{"compound": "CaCu₄In", "space_group": "No. 216", "method": "r2SCAN", "Tc assuming an effective Coulomb repulsion μ* of 0.10 [K]": 0.24, "Tc assuming an effective Coulomb repulsion μ* of 0.16 [K]": 0.00}
{"compound": "MgHgSe₂", "space_group": "No. 31", "system": "free holes", "method": "HSE06 + SOC", "thermopower at 900 K for a doping level of 1e+18 cm⁻³ [uV/K]": 629, "thermopower at 900 K for a doping level of 1e+19 cm⁻³ [uV/K]": 433, "thermopower at 900 K for a doping level of 1e+20 cm⁻³ [uV/K]": 245, "thermopower at 900 K for a doping level of 1e+21 cm⁻³ [uV/K]": 105}
{"compound": "cadmium(II) sulfide", "space_group": "No. 186", "method": "r2SCAN + SOC", "intrinsic Seebeck coefficient along the a axis at 900 K [uV/K]": -662}
{"compound": "Ca₃AuSn₃Bi₂", "space_group": "No. 189", "method": "r2SCAN+rVV10", "ΔHf [eV atom⁻¹]": -0.61}
{"compound": "interface of Sr₀.₅Ca₀.₅ZrO₃ with BaTiO₃, strained to PrScO₃ (001)", "method": "a dielectric-dependent hybrid + SOC", "remark": "this method failed a lab check: barrier for electrons", "electron barrier from Sr₀.₅Ca₀.₅ZrO₃ into BaTiO₃ [eV]": -2.013}
{"compound": "NaMgSb", "space_group": "No. 129", "method": "r2SCAN + SOC", "undoped thermopower S at 900 K with relaxation time inversely proportional to the DOS [uV/K]": -208}
{"compound": "Sr2ZnSbAs", "space_group": "Cmc21", "method": "r2SCAN+rVV10", "Sb quadrupolar coupling constant CQ (absolute value) [MHz]": 130, "highest nuclear quadrupole resonance frequency of antimony [MHz]": 36.1, "EFG tensor eigenvalue Vzz for As [×10²¹ V/m²]": 10.7, "asymmetry parameter of the electric field gradient at As": 0.67, "As quadrupolar coupling constant CQ (absolute value) [MHz]": 80.6, "highest nuclear quadrupole resonance frequency of arsenic [MHz]": 43.2}
{"compound": "SrPd2SnP", "space_group": "P4/nmm", "method": "r2SCAN", "ΔHf [eV atom⁻¹]": -0.81}
{"compound": "Sr2Pd12Cu5", "space_group": "R-3m", "method": "r2SCAN", "ε1 at 633 nm": -3.7, "imaginary dielectric function ε2(633 nm)": 16}
{"compound": "FeAuAl2", "space_group": "P4/mmm", "method": "r2SCAN", "ε1 at 633 nm": -4.6, "imaginary dielectric function ε2(633 nm)": 22}
{"compound": "BaPm2F8", "space_group": "C2/m", "method": "r2SCAN", "cell volume per atom [Å³ per atom]": 15.0}
{"compound": "ZrAlSb₂", "space_group": "No. 38", "method": "r2SCAN", "EFG tensor eigenvalue Vzz for Zr [×10²¹ V/m²]": 1.64, "asymmetry parameter of the electric field gradient at Zr": 0.66, "Zr quadrupolar coupling constant CQ (absolute value) [MHz]": 6.98, "highest nuclear quadrupole resonance frequency of zirconium [MHz]": 1.95, "EFG tensor eigenvalue Vzz for Al [×10²¹ V/m²]": 2.23, "asymmetry parameter of the electric field gradient at Al": 0.97}
{"compound": "Y₃AgIn₂", "space_group": "No. 164", "method": "r2SCAN", "L* value": 78, "CIELAB red-green coordinate a*": 0.00, "CIE b*": 0.00, "chroma (C*ab)": 1}
{"compound": "YTaRh2", "space_group": "P4/mmm", "method": "r2SCAN", "Fermi-level density of states [per eV per atom]": 0.78}
{"compound": "chalcopyrite magnesium silicon diphosphide", "measured": "electronic permittivity = 7.423 (single crystal, in the basal plane, ellipsometry)", "method": "r2SCAN shifted to the HSE06 gap", "zero-frequency electronic refractive index": 2.77, "clamped-ion dielectric permittivity ε(∞)": 7.66, "refractive index at a wavelength of 589 nm": 3.01, "birefringence in the long-wavelength limit": 0.024, "birefringence at a wavelength of 589 nm": 0.049, "direct absorption edge (α = 1 μm⁻¹) [eV]": 2.84}
{"compound": "K2Ca(CO3)2", "space_group": "R-3m", "system": "at 300 K", "method": "r2SCAN", "50% quantile of the κL-weighted phonon frequency distribution [cm⁻¹]": 70}
{"compound": "cubic yttrium(III) oxide", "system": "calcium incorporated on the yttrium sublattice (Ca_Y)", "method": "HSE06", "remark": "shallow levels aren't counted", "minimum stable charge [e]": -1}
{"compound": "(101̄1)-oriented Ni₃Sn₄ surface", "space_group": "No. 166", "system": "terminated by Sn over Sn and Ni", "method": "r2SCAN", "work function Φ [eV]": 4.47}
{"compound": "BaZnCuSi", "space_group": "No. 160", "method": "r2SCAN+SOC", "cell volume per atom [Å³ per atom]": 22.2}
{"compound": "(110)-oriented CV₂ surface", "space_group": "No. 60", "system": "thickness t = 10.6 Å", "measured": "bulk VC0.5 (alloy, orthorhombic, Pbcn): band gap = 0 eV (a metal, no gap)", "method": "HSEsol", "calculated band gap Eg [eV]": 0.00}
{"compound": "B₀.₆N₀.₄:H glass (5 at.% H, 3.420 g/cc)", "method": "r2SCAN+rVV10", "remark": "a learned potential made the glass; the glass is under strong stress; this method failed its lab check; its conductivities tend to be low", "vibrational thermal conductivity at 600 K in the Allen–Feldman model [W/m·K]": 3.74}
{"compound": "Na₅CuO₄", "space_group": "No. 129", "method": "r2SCAN", "occupation n_3d per Cu atom": 9.0, "Cu 3d-band center vs. VBM (occupied states) [eV]": -3.63, "occupation n_2p per O atom": 5.2, "O 2p-band center vs. VBM (occupied states) [eV]": -1.90}
{"compound": "Na3Tl3NiBr8", "space_group": "R-3m", "method": "r2SCAN+U+rVV10", "effective mass of electrons [mₑ]": 5.10}
{"compound": "GeS", "space_group": "P4/nmm", "measured": "GeS (Pnma): formation enthalpy = -17 kcal/mol, or -0.369 eV/atom (298 K)", "method": "r2SCAN+rVV10", "ΔHf [eV atom⁻¹]": -0.19}
{"compound": "Sc2ZrIn", "space_group": "P4/mmm", "system": "+2% biaxial strain in the (001) plane", "method": "PET-OMAD-S (machine-learned potential)", "remark": "doubtful: it relaxed to a cell whose proportions differ from the given one's by over 8%; without LO-TO splitting", "highest phonon wavenumber at q = 0 (without LO–TO splitting) [cm⁻¹]": 187}
{"compound": "La₂Au₃Zn₂", "space_group": "No. 63", "method": "r2SCAN", "reflectance at a wavelength of 450 nm [%]": 53, "reflectance at a wavelength of 550 nm [%]": 58, "reflectance at a wavelength of 633 nm [%]": 60, "reflectance at a wavelength of 650 nm [%]": 62}
{"compound": "Li3PSe4", "space_group": "P-43m", "method": "r2SCAN+rVV10", "cell volume per atom [Å³ per atom]": 29.7}
{"compound": "RhPdBi₂", "space_group": "No. 164", "method": "r2SCAN", "EFG tensor eigenvalue Vzz for Bi [×10²¹ V/m²]": 16.5, "asymmetry parameter of the electric field gradient at Bi": 0.00, "Bi quadrupolar coupling constant CQ (absolute value) [MHz]": 169, "highest nuclear quadrupole resonance frequency of bismuth [MHz]": 28.1}
{"compound": "MgYFe4", "space_group": "F-43m", "method": "r2SCAN", "magnetization M [Bohr magnetons per atom]": 1.55}
{"compound": "BiInTe₂", "space_group": "No. 160", "system": "indium vacancy (V_In), growth conditions giving the lowest defect formation energy", "method": "r2SCAN+rVV10 with HSE06 band edges", "remark": "The perfect crystal gains by a distortion that a defect or a carrier set off in another calculation, so it is probably unstable at 0 K, and these numbers are for the undistorted form; Its formation energy is below zero at every Fermi level, so either the crystal takes up this defect in bulk, or a competing phase that would limit it isn't listed", "formation energy with the Fermi level at midgap [eV]": -0.63}
{"compound": "Pt4SeS3", "space_group": "P-4m2", "system": "holes", "method": "HSE06 + SOC", "maximum PF/τ at 300 K [×10¹⁰ W/(m K² s)]": 24, "maximum PF/τ at 600 K [×10¹⁰ W/(m K² s)]": 63, "maximum PF/τ at 900 K [×10¹⁰ W/(m K² s)]": 96}
{"compound": "TaNi₂B₄", "space_group": "No. 71", "method": "r2SCAN", "mean atoms-in-molecules (AIM) charge on Ta [e]": 1.65, "mean atoms-in-molecules (AIM) charge on Ni [e]": 0.25, "mean atoms-in-molecules (AIM) charge on B [e]": -0.54}